First-principles data

With DFT (r2SCAN), we obtain for Y9Al5S21 [R3] a stiffness coefficient c11 of 117 GPa, a stiffness coefficient c12 of 35.4 GPa, a stiffness coefficient c13 of 47.1 GPa, a stiffness coefficient c33 of 104 GPa, a stiffness coefficient c44 of 39.4 GPa and a stiffness coefficient c14 of 0.0 GPa.
Calculations on Zn2SnO4 [Cmmm] (absolute temperature 300 K) with DFT (r2SCAN) yield a cubic anharmonicity of the forces at classical thermal amplitudes as a percentage of the harmonic term of 17, a percent of heat-carrying phonon scattering due to four-phonon processes of 14 and a tunnelling contribution as a percentage of thermal conductivity of 3.
Calculations on rhombohedral IrF3(10-14) on cubic Ca3BiN(110), fit 2 with r²SCAN+rVV10 yield a work of separation of 2.78 J m⁻², a minimum atom–atom distance between film and substrate of 2.17 Å and an interface dipole of 5.24 eV.
Calculations on VFeRuAl [F-43m] (absolute temperature 300 K) with DFT (r2SCAN) yield a median phonon MFP for thermal transport of 71 nm, a median vg of heat-carrying phonons of 3.8 km/s and a median lifetime of heat-carrying phonons of 18 ps.
With DFT (r2SCAN), we obtain for KPb2P5O15 [Pc] an average Bader charge of K of 0.90 e, an average Bader charge of Pb of 1.59 e, an average Bader charge of P of 3.86 e and an average Bader charge of O of -1.56 e.
Calculations on NaSrP [P-62m] with r²SCAN+rVV10 yield a Vzz(Na) of -0.54 ×10²¹ V/m², an EFG asymmetry (Na) of 0.59, a Na quadrupolar coupling constant CQ (absolute value) of 1.35 MHz, a frequency of the uppermost Na NQR line of 0.714 MHz, a Vzz(Sr) of 6.21 ×10²¹ V/m² and an EFG asymmetry (Sr) of 0.06.
With r²SCAN+rVV10, we obtain for Na2CeInSe4 [P2/m] an electronic density of states at the Fermi level N(EF) of 0.32 per eV per atom.
Calculations on Y6Zn5Sn [Cmmm] with DFT (r2SCAN) yield an average Bader charge of Y of 1.48 e, an average Bader charge of Zn of -1.40 e and an average Bader charge of Sn of -1.87 e.
Calculations on B_C-O_C in cubic diamond (C) with hybrid DFT (HSE06) (remark: shallow levels aren't counted) yield a highest stable charge state q_max of 1 e and a lowest stable net charge of -2 e.
With DFT (r2SCAN), we obtain for Ca3Ga3SbSi2O14 [P321] a powder SHG coefficient of 0.74 pm/V, a d_max for E(2ω) ∥ E(ω) of 1.08 pm/V and a nonlinear optical Miller delta δM of 0.076 pm/V.
With r²SCAN+rVV10, we obtain for Tl5Te2Cl [I4/mcm] a Pugh's ratio B/G of 2.22, a longitudinal speed of sound of 2.23 km/s, a sound velocity vT (shear mode) of 1.18 km/s, an average sound velocity of 1.32 km/s, a Debye temperature (ΘD) of 124 K and a κL,min of 0.25 W/m-K.
With r²SCAN+rVV10, we obtain for Ge26Si7Te67 glass (remark: a learned potential made the glass) a mass density ρm of 5.147 g/cc, a modulus of elasticity in tension of 20.240 GPa, an average CN of 2.693, an average bond distance of 2.642 Å and an energy of formation from the elements of 0.048 eV/atom.
With r²SCAN with spin–orbit coupling, we obtain for conduction-band electrons in Au3ScO6 [P-1] (remark: The undoped crystal's own electrons and holes change the coefficient by 10 μV/K or more up to 10¹⁸ per cm³ at 900 K, and the second set's often at heavier doping and lower temperature too. Those values hang on the gap, and on giving electrons and holes the same relaxation time. r2SCAN usually makes a gap too narrow. HSE06 gives these bands a gap of 2.52 eV) a highest power factor normalised by the relaxation time at 300 K of 24 ×10¹⁰ W/(m K² s), a highest power factor normalised by the relaxation time at 600 K of 44 ×10¹⁰ W/(m K² s) and a highest power factor normalised by the relaxation time at 900 K of 56 ×10¹⁰ W/(m K² s).
With DFT (r2SCAN), we obtain for Sr2Ag2AsPO8 [Amm2] a mass per unit volume of 5.066 g/cc, an average distance from each atom to its closest neighbor of 1.843 Å, an a-axis length of 7.177 Å, a lattice parameter b of 5.983 Å, a c of 9.539 Å and a mean bond length at the P site for 4-fold coordination of 1.551 Å.
With HSE06 with spin–orbit coupling, we obtain for p-type conduction in BaLaAgTe2Se [Cmcm] a thermoelectric power at 300 K and a carrier density of 1e+18 cm⁻³ of 458 μV K⁻¹, a thermoelectric power at 300 K and a carrier density of 1e+19 cm⁻³ of 269 μV K⁻¹, a thermoelectric power at 300 K and a carrier density of 1e+20 cm⁻³ of 120 μV K⁻¹ and a thermoelectric power at 300 K and a carrier density of 1e+21 cm⁻³ of 29 μV K⁻¹.
With DFT (r2SCAN), we obtain for LaRh3Si2 [P6/mmm] an electronic density of states at the Fermi level N(EF) of 0.23 per eV per atom.
With DFT (r2SCAN), we obtain for MnNi4Au [F-43m] a L* of 81, an a* value of 2, a CIE 1976 b* coordinate of 4 and a metric chroma C*ab of 5.
With DFT (r2SCAN), we obtain for cristobalite-type BAsO4 [I-4] a calculated bandgap energy of 5.52 eV.
Calculations on HfInN2 [P4/nmm] with hybrid DFT (HSE06) yield a calculated bandgap energy of 0.00 eV.
With DFT (r2SCAN), we obtain for GdVB4 [Pbam] an elastic shear modulus of 197 GPa, a modulus of elasticity in tension of 450 GPa, a Poisson coefficient of 0.14, a mass per unit volume of 6.85 g/cc, a bulk modulus −V(∂P/∂V) of 207 GPa and a universal anisotropy index A^U of 0.21.
With r²SCAN+rVV10, we obtain for W3MoTe6Se2 [P-6m2] an average Bader charge of W of 0.71 e, an average Bader charge of Mo of 1.11 e, an average Bader charge of Te of -0.35 e and an average Bader charge of Se of -0.57 e.
With r²SCAN+U, we obtain for GdCu3Mn4O12 [Im-3] an interband part of Im ε(ω) at a photon energy of 3 eV of 6.2 and an interband part of Im ε(ω) at a photon energy of 5 eV of 6.3.
Calculations on C26H39Cl2DyN2O4 [C2] with r²SCAN+rVV10 yield a Vzz(N) of 4.78 ×10²¹ V/m², an EFG asymmetry (N) of 0.89, a N quadrupolar coupling constant CQ (absolute value) of 2.36 MHz, a frequency of the uppermost N NQR line of 2.30 MHz, a Vzz(Cl) of 1.90 ×10²¹ V/m² and an EFG asymmetry (Cl) of 0.14.
With hybrid DFT (HSE06), we obtain for Tl2Pb(TeO3)2 [R-3m] a calculated bandgap energy of 3.03 eV.
Calculations on WPt6Cu5 [Cmmm] with DFT (r2SCAN) yield a plasma energy ħω_p of 4.25 eV, an rms electron group velocity at EF of 4.47 ×10⁵ m/s, an electrical resistivity times electron MFP of 13.8 ×10⁻¹⁶ Ω m², a smallest intraband plasma frequency of 3.76 eV, a max. plasma freq. of 4.57 eV and a ρλ along the most favorable axis of 11.9 ×10⁻¹⁶ Ω m².
Calculations on Cu5Te2S2 [C2/m] with DFT (r2SCAN) yield a number of electrons in occupied 3d states per Cu atom of 9.7, an occupied Cu 3d band center relative to the Fermi level of -2.51 eV, a number of electrons in occupied 5s states per Te atom of 1.9, an occupied Te 5s band center relative to the Fermi level of -11.71 eV, a number of electrons in occupied 5p states per Te atom of 4.4 and an occupied Te 5p band center relative to the Fermi level of -3.34 eV.
Calculations on Ca3La3YS8 [R-3m] with r²SCAN+rVV10 yield a bare intraband plasma frequency ħω_p of 3.06 eV, a first (lowest) plasmon energy of 1.37 eV, an extent of the optically clear region above the plasmon energy of 0.57 eV, a solar absorptivity of the opaque material of 72 %, a light transmittance τv of a 10 nm layer of 87 % and a hyperbolic bandwidth of 0.00 eV.
In experiments on AlSb (F-43m), the formation enthalpy is -50.2 kJ/mol (zincblende, 300 K). With optB88-vdW, we obtain for AlSb [F-43m] an enthalpy of formation of -0.26 eV/atom.
Calculations on SrFe3(CO3)4 [R3] with r²SCAN+U yield a Bader volume averaged over Sr sites of 16.1 Å³, a Bader volume averaged over Fe sites of 9.8 Å³, a Bader volume averaged over C sites of 3.0 Å³ and a Bader volume averaged over O sites of 13.4 Å³.
With r²SCAN+U, we obtain for In2MoSbO8 [Cmmm] (at 300 K) a phonon thermal conductivity (κph) of 24 W/m-K, a lattice thermal conductivity without isotope scattering of 24 W/m-K, a lattice thermal conductivity including grain-boundary scattering (100 nm grains) of 14 W/m-K, a lattice thermal diffusivity of 9.4 mm²/s, a constant-volume heat capacity of 2.56 MJ/(m³ K) and an anharmonic phonon line width in % of frequency (heat-capacity-weighted average) of 1.2.
Calculations on WC-type MoC ((10-10) plane strained biaxially by +1%) with PET-OMAD-S (machine-learned potential) (remark: without LO-TO splitting) yield a highest phonon wavenumber at q = 0 (without LO–TO splitting) of 580 cm-1.
As measured, Ba3Te2O9 (P63/mmc) has a volume of 15.19 Å³/atom (diffraction). With DFT (r2SCAN), we obtain for Ba3Te2O9 [P6_3/mmc] a volume of 16.3 Å^3/atom.